Simulation summary

* Sc2Rh4CdAl (space group P4/mmm), on the lattice of Sc2Rh4TlAl: r2SCAN meta-GGA computed band gap 0.00 eV
* Zr2Si (space group I4/mcm), (321) surface: r2SCAN+rVV10 surface energy 2.45 J/m²
* hexagonal Cu3LaZn2 (space group P6/mmm): r2SCAN meta-GGA formation energy -0.22 eV per atom
* orthorhombic Ge2LaPt (space group Cmcm): PBEsol with spin–orbit coupling superconducting gap 0.13 meV, London penetration depth 61 nm, coherence length 630 nm, Sommerfeld coefficient with phonon enhancement 5.1 mJ/(K² mol of formula units), states of both spins at Fermi level 0.36 per eV per atom, plasma energy 4.0 eV
* TaVO5 (space group Pnma), holes: r2SCAN with spin–orbit coupling Seebeck coefficient at 300 K (doping 1e+18 per cm³) 694 μV/K, Seebeck coefficient at 300 K (doping 1e+19 per cm³) 496 μV/K, Seebeck coefficient at 300 K (doping 1e+20 per cm³) 298 μV/K, Seebeck coefficient at 300 K (doping 1e+21 per cm³) 108 μV/K
* orthorhombic Ba2F5O8Si2Y3 (space group Pba2): r2SCAN meta-GGA hole mass (along b) 4.0 m_e, hole mass (along a) 7.0 m_e
* rock-salt zinc oxide: DFT-LDA bulk modulus 209 GPa [experiment: bulk modulus = 202.5 GPa (powder, 300 K, high-pressure X-ray diffraction)]
* Fe7Pb (space group I4/mmm): r2SCAN meta-GGA density of states within about 0.2 eV of the Fermi level 0.564 states/eV per atom, spin polarisation near the Fermi level -41.15 %, shear modulus (Hill average) 43.56 GPa, Young's modulus (Hill average) 118.2 GPa, elastic constant C11 208.6 GPa, elastic constant C12 79.52 GPa
* monoclinic HoO6Rb3Tm2 (space group C2/m): HSE06 hybrid DFT (remark: 4f levels left out) computed least direct gap 5.24 eV
* tetragonal Ag2HgSiTe4 (space group I-42m): r2SCAN with spin–orbit coupling (remark: The undoped crystal's own electrons and holes change the coefficient by 10 μV/K or more up to 10¹⁸ per cm³ at 300 K, up to 10¹⁹ at 600 K and up to 10²⁰ at 900 K, and the second set's often at heavier doping and lower temperature too. Those values, of which some even have their sign reversed, hang on the gap, and on giving electrons and holes the same relaxation time. r2SCAN usually makes a gap too narrow. HSE06 gives these bands a gap of 0.48 eV) undoped conductivity over relaxation time (a, 300 K) 0.14 ×10¹⁸ per Ω m s, undoped conductivity over relaxation time (a, 600 K) 0.85 ×10¹⁸ per Ω m s, undoped conductivity over relaxation time (a, 900 K) 2.6 ×10¹⁸ per Ω m s, undoped conductivity over relaxation time (c, 300 K) 0.10 ×10¹⁸ per Ω m s, undoped conductivity over relaxation time (c, 600 K) 0.57 ×10¹⁸ per Ω m s, undoped conductivity over relaxation time (c, 900 K) 1.5 ×10¹⁸ per Ω m s
* triclinic C19H17NS2 (space group P-1): r2SCAN+rVV10 shifted to the HSE06 gap refractive index at long wavelengths 1.84, electronic permittivity 3.38, refractive index at 589 nm 1.89, birefringence at long wavelengths 0.052, birefringence at 589 nm 0.061, Abbe number 20
* orthorhombic iron platinum (space group Pmma): r2SCAN meta-GGA mean Bader charge (Fe) 0.82 e, mean Bader charge (Pt) -0.82 e
* SeOF2 (space group P21): r2SCAN+rVV10 energy above hull 78 meV/atom, cohesive energy 3.22 eV/atom, density 4.08 g/cm³
* I-42d ZnSnAs2(110) on Fm-3m Li2Se(110): r2SCAN+rVV10 work of separation 1.01 J/m², shortest distance across 2.56 Å, interface dipole 1.02 eV
* monoclinic RhSbSc4 (space group P21/m): r2SCAN meta-GGA magnetisation 0.17 T, spin polarisation at Fermi level 20 %
* cubic BaCuMg3 (space group Pm-3m): r2SCAN meta-GGA bulk modulus 33 GPa
* orthorhombic CuGa3Sr4 (space group Pmm2): r2SCAN meta-GGA electrons per atom (filled shells, Cu 3d) 9.8, band centre from the Fermi level (filled shells, Cu 3d) -3.00 eV, electrons per atom (filled shells, Ga 4s) 1.4, band centre from the Fermi level (filled shells, Ga 4s) -5.95 eV, electrons per atom (filled shells, Ga 4p) 3.0, band centre from the Fermi level (filled shells, Ga 4p) -1.49 eV
* triclinic C8H12NNaO10 (space group P-1): r2SCAN+rVV10 energy above hull 221 meV/atom, cohesive energy 4.63 eV/atom, density 1.70 g/cm³
* tetragonal Ag2AlBO4 (space group I-4), at T = 600 K: r2SCAN meta-GGA median free path (heat carriers) 0.92 nm, median speed (heat carriers) 2.3 km/s, median lifetime (heat carriers) 0.45 ps
* triclinic C18H14N2O3S (space group P-1): r2SCAN+rVV10 field gradient Vzz (S) 7.12 ×10²¹ V/m², field gradient's asymmetry (S) 0.07, quadrupole coupling size (S) 12.0 MHz, highest NQR line (S) 5.98 MHz
* rhombohedral copper aluminum ditelluride (space group R3m): DFT-LDA density of states within about 0.2 eV of the Fermi level 0.107 states/eV per atom
* monoclinic AlAu3Bi2 (space group Pm): r2SCAN meta-GGA reflectance (450 nm) 73 %, reflectance (550 nm) 74 %, reflectance (633 nm) 73 %, reflectance (650 nm) 72 %
* trigonal CaP2Rh2 (space group P3221): r2SCAN meta-GGA shear modulus 53.0 GPa, Young's modulus 140 GPa, Poisson ratio 0.32, density 5.80 g/cm³, hydrostatic bulk modulus 130 GPa, universal anisotropy index 0.24
* MgNi2Ge (space group P63/mmc): r2SCAN meta-GGA mean Bader charge (Mg) 1.61 e, mean Bader charge (Ni) -0.68 e, mean Bader charge (Ge) -0.24 e
* AlGeP (space group P3m1), (10-11) surface, ending in Ge over Al: r2SCAN meta-GGA work function 4.55 eV
* orthorhombic AmFe2O6Sr (space group Pmn21): r2SCAN+U sizes of spin moments (with spin-orbit coupling, Fe) 3.87 μB, sizes of spin moments (with spin-orbit coupling, Am) 4.55 μB, net spin moment (with spin-orbit coupling) 4.84 μB per formula unit
* orthorhombic Ca5Mg2Ni2 (space group Cmce): r2SCAN meta-GGA quadrupole coupling size (Ni) 2.83 MHz, highest NQR line (Ni) 1.42 MHz
* hexagonal B2Be6Co (space group P-62m): r2SCAN meta-GGA formation energy 0.18 eV per atom
* SrGaTaO5 (space group C2/c), (110) surface, 10.4 Å film: HSE06 hybrid DFT surface energy 0.89 J/m²
* monoclinic Ga2O6Ti7 (space group C2/m), Ga and Ti on each other's sites, charge: 0: r2SCAN meta-GGA energy to exchange two nearby atoms 3.84 eV
* monoclinic O20Sn9Ti (space group C2/m): r2SCAN meta-GGA shear modulus 99.9 GPa, Young's modulus 259 GPa, Poisson ratio 0.29, density 6.67 g/cm³, hydrostatic bulk modulus 206 GPa, universal anisotropy index 1.6
* tetragonal Ag2Cl4Sn (space group I41/amd): r2SCAN+rVV10 distance to the next valence band 0.00 eV